We ran r²SCAN on KCuNpS3 (space group Cmcm) and found that its volume is 23.8 Å³ per atom. In experiments on it, the volume is 23.42 Å³/atom (296 K, diffraction).

When YNiSi2 (space group Cmcm) is calculated with r2SCAN+rVV10, the volume is 16.0 Å³ per atom.

When CsRb3Pb4Br12 (space group Pm) is calculated with PBEsol, the volume is 35.2 Å³ per atom.

We ran r2SCANh on CuNbO3 (space group C2/m) (+1% biaxial strain parallel to (001)) and found that its volume is 13.9 Å³ per atom. Measurements on unstrained CuNbO3 (C2/m) find a volume of 13.54 Å³/atom (diffraction).